r²SCAN gives Pb2OS (P21/m, no. 11) an optical dielectric constant of 8.69.
r²SCAN+D4 predicts that BiO(IO3) (bismuth oxyiodate) (Pca21, no. 29) has an E_f of -0.8 eV atom⁻¹.
GGA-PBE predicts that CeNi5 (P6/mmm, no. 191) has an average volume per atom of 14 Å³/atom. In experiments on it, the volume is 13.72 Å³/atom (diffraction).
r²SCAN predicts that La5NiPb2 (I4/mcm, no. 140) has an E_f of -0.5 eV atom⁻¹.
r²SCAN predicts that Ba4Al3B3O13 (P-43n, no. 218) has a density ρ of 4.19 g cm⁻³ and a cohesive energy Ec of 6.26 eV atom⁻¹.
GGA-PBEsol gives AlBP2 (P3m1, no. 156) (biaxially strained by -1% in the (11-20) plane) a strain along the (11-20) plane normal of 0.506 %.
r²SCAN+U+rVV10 predicts that Co3(BO3)2 (Pnnm) has an average volume per atom of 9 Å³/atom. When Co3(BO3)2 (Pnnm) is measured, the volume is 9.49 Å³/atom (diffraction).
r²SCAN predicts that VCrB4 (R-3m, no. 166) has a compression modulus of 297 GPa.
r²SCAN+rVV10 predicts that Cs2Se3 (Cmc21, no. 36) has a pressure derivative of the average refractive index (dn/dP) of 127.25 10⁻³ per GPa, a stress-optical constant C_max of 125.59 per TPa, a maximum acousto-optic figure of merit M2 for longitudinal waves of 697.51 10⁻¹⁵ s³/kg and a highest value of the Brillouin figure n⁷p²/(ρv) of 5026 10⁻⁹ m² s/kg.
phonons alone in PBEsol, at 300 K gives B2 YIn a 300 K mean free path of conduction electrons of 9.5 nm.
optB88-vdW gives Na2In (I4/mcm, no. 140) a computed bandgap of 0.0 eV.
r²SCAN+rVV10 predicts that SnSe (tin selenide) (I4mm, no. 107) has a density ρ of 6.07 g cm⁻³ and a cohesive energy Ec of 3.52 eV atom⁻¹. Measurements on SnSe (Pnma) find a cohesive energy of 619 kJ/mol (heats of formation). Measurements on SnSe (orthorhombic distorted rock salt, Pnma) find a density of 6.18 g/cm³ (300 K).
r²SCAN predicts that wurtzite LiF (P63mc) has an optical dielectric constant of 1.84. In experiments on LiF (Fm-3m), the electronic permittivity is 1.92.
perturbation theory (r²SCAN) gives CaLaReH6 (F-43m, no. 216) (temperature: 300, bands: hse06, carriers: holes, doping: 19) an AMSET input high-frequency relative permittivity of 6.0.
linear response in r²SCAN predicts that Nb4CoBe (P4/mcc, no. 124) has a dimensionless e-ph coupling constant of 1.00.
r²SCAN predicts that BaP2N4 (Ama2, no. 40) has a density ρ of 4.62 g cm⁻³ and a cohesive energy Ec of 4.99 eV atom⁻¹.
GGA-PBE gives LaPO4 (lanthanum phosphate) (P6222, no. 180) a density ρ of 3.91 g cm⁻³, an energy relative to the most stable decomposition products of -135 meV/atom and a cohesive energy Ec of 6.38 eV atom⁻¹. As measured, LaPO4 (monazite, P21/c) has a density of 5.08 g/cm³ (calculated from cell).
HSE predicts that B4 magnesium selenide has a computed Eg^dir of 3.68 eV. Experiment gives MgSe (zinc blende, F-43m) a band gap of 4.05 eV (300 K).
r²SCAN+rVV10 gives CaLu2Se4 (P2/m, no. 10) a me* of 0.40 m₀.
the study of a defect (r²SCAN, against HSE06's band edges, with one trapped carrier's self-interaction removed) gives germanium at the antimony position in PbSb2O6-type strontium metaantimonate (P-31m, no. 162) a defect formation energy (DFE) with EF at the center of the band gap, under defect-favoring growth conditions of 1.29 eV.
r²SCAN gives LiLaF4 (I41/a) a magnetic moment of 0.0 μB/atom.
GGA-PBEsol predicts that YInN2 (P3m1, no. 156) has a lowest zone-center optical phonon frequency (negative if imaginary) of 104.0 1/cm.
r²SCAN+rVV10 predicts that CsNaTiO3 (Cmcm, no. 63) has a computed Eg^dir of 3.99 eV.
GGA-PBEsol gives NiAs-type SnCu (P63/mmc, no. 194) a Debye temperature derived from elastic moduli of 276.2 K.